First-principles data

Calculations on monoclinic AgAsO6V [C2/c, No. 15] with DFT-HSE06 yield a sizes of the largest moments within atomic spheres (Ag) of 0.54 μB. Calculations on MnAsO4 [P21/c] with DFT-HSE06 yield a sizes of the largest moments within atomic spheres (Mn) of 3.31 μB. Calculations on orthorhombic Ba2Cu3NaO6 [Fmmm, No. 69] with DFT-HSE06 yield a sizes of the largest moments within atomic spheres (Cu) of 0.66 μB and a sizes of the largest moments within atomic spheres (O) of 0.19 μB. With DFT-HSE06, we obtain for rhombohedral GeIn2MnO6 [R3, No. 146] a sizes of the largest moments within atomic spheres (Mn) of 4.16 μB. Calculations on tetragonal Cl2Fe2O4Sr3 [I4/mmm, No. 139] with DFT-HSE06 yield a sizes of the largest moments within atomic spheres (Fe) of 3.43 μB. In the lab, it shows an ordered moment of 2.82 μB (for Fe). Calculations on CuMg3O4 [Pm-3m] with DFT-HSE06 yield a sizes of the largest moments within atomic spheres (Cu) of 0.75 μB. With DFT-HSE06, we obtain for orthorhombic CaNiO4Pt [Imma, No. 74] a sizes of the largest moments within atomic spheres (Ni) of 1.71 μB. With DFT-HSE06, we obtain for triclinic F4Mn3O2 [P-1, No. 2] a sizes of the largest moments within atomic spheres (Mn) of 4.11 μB. Calculations on NiIn2SnO6 [R3] with DFT-HSE06 yield a sizes of the largest moments within atomic spheres (Ni) of 1.73 μB. With DFT-HSE06, we obtain for tetragonal La2MoO5 [I4/m, No. 87] a sizes of the largest moments within atomic spheres (Mo) of 0.33 μB. With DFT-HSE06, we obtain for monoclinic YCrO4 (yttrium chromate(V)) [P2_1/c, No. 14] a sizes of the largest moments within atomic spheres (Cr) of 0.78 μB. Calculations on cubic F8Na6Ni [Fm-3m, No. 225] with DFT-HSE06 yield a sizes of the largest moments within atomic spheres (Ni) of 1.75 μB. Calculations on tetragonal Ni9Si2Sn [P4/mmm, No. 123] with DFT-HSE06 yield a sizes of the largest moments within atomic spheres (Ni) of 0.35 μB. Calculations on Yb2CoIrO6 [C2/m] with DFT-HSE06 yield a sizes of the largest moments within atomic spheres (Co) of 2.54 μB, a sizes of the largest moments within atomic spheres (Yb) of 0.98 μB and a sizes of the largest moments within atomic spheres (Ir) of 0.48 μB. Calculations on trigonal Cl9InK3Mn2 [P-3m1, No. 164] with DFT-HSE06 yield a sizes of the largest moments within atomic spheres (Mn) of 4.39 μB and a sizes of the largest moments within atomic spheres (In) of 0.28 μB. Calculations on trigonal Ba3Lu2O9Tc [P-3m1, No. 164] with DFT-HSE06 yield a sizes of the largest moments within atomic spheres (Tc) of 0.54 μB. With DFT-HSE06, we obtain for orthorhombic Ba2O8V3Y [Pmmm, No. 47] a sizes of the largest moments within atomic spheres (V) of 1.44 μB. With DFT-HSE06, we obtain for TlCu2Br8 [P-1] a sizes of the largest moments within atomic spheres (Cu) of 0.49 μB and a sizes of the largest moments within atomic spheres (Br) of 0.13 μB. Calculations on tetragonal CrO5Sr3 [I4/mcm, No. 140] with DFT-HSE06 yield a sizes of the largest moments within atomic spheres (Cr) of 1.50 μB. Calculations on rhombohedral Ag7F12Pd [R-3, No. 148] with DFT-HSE06 yield a sizes of the largest moments within atomic spheres (Ag) of 0.11 μB. With DFT-HSE06, we obtain for tetragonal FeI4Li2 [P-42m, No. 111] a sizes of the largest moments within atomic spheres (Fe) of 3.61 μB. With DFT-HSE06, we obtain for monoclinic AlNiO4Zn [C2/c, No. 15] a sizes of the largest moments within atomic spheres (Ni) of 0.89 μB and a sizes of the largest moments within atomic spheres (O) of 0.10 μB. Calculations on orthorhombic La3Cr2CmV2O12 [Pmm2, No. 25] with DFT-HSE06 yield a sizes of the largest moments within atomic spheres (Cm) of 6.56 μB, a sizes of the largest moments within atomic spheres (Cr) of 2.38 μB and a sizes of the largest moments within atomic spheres (V) of 1.46 μB. Calculations on Ca2RuN2 [C2/m] with DFT-HSE06 yield a sizes of the largest moments within atomic spheres (Ru) of 0.83 μB and a sizes of the largest moments within atomic spheres (N) of 0.20 μB. With DFT-HSE06, we obtain for monoclinic Mo2O15P4 [P2_1, No. 4] a sizes of the largest moments within atomic spheres (Mo) of 0.41 μB. With DFT-HSE06, we obtain for orthorhombic Cl4MnTl [Cccm, No. 66] a sizes of the largest moments within atomic spheres (Mn) of 3.72 μB. Calculations on monoclinic C2CuO6Rb2 [C2/m, No. 12] with DFT-HSE06 yield a sizes of the largest moments within atomic spheres (Cu) of 0.72 μB. With DFT-HSE06, we obtain for triclinic ClMnO6Se2Sm [P-1, No. 2] (remark: 4f moments left out) a sizes of the largest moments within atomic spheres (Mn) of 4.26 μB. Calculations on monoclinic Cl8CrIn3Li3 [C2/m, No. 12] with DFT-HSE06 yield a sizes of the largest moments within atomic spheres (Cr) of 3.48 μB. With DFT-HSE06, we obtain for rhombohedral AlLa2MgO6 [R-3, No. 148] a sizes of the largest moments within atomic spheres (O) of 0.17 μB. Calculations on trigonal FeO6RaRu [P312, No. 149] with DFT-HSE06 yield a sizes of the largest moments within atomic spheres (Fe) of 2.67 μB, a sizes of the largest moments within atomic spheres (Ru) of 1.58 μB and a sizes of the largest moments within atomic spheres (O) of 0.11 μB. Calculations on monoclinic F6LiNaW [C2/c, No. 15] with DFT-HSE06 yield a sizes of the largest moments within atomic spheres (W) of 0.93 μB.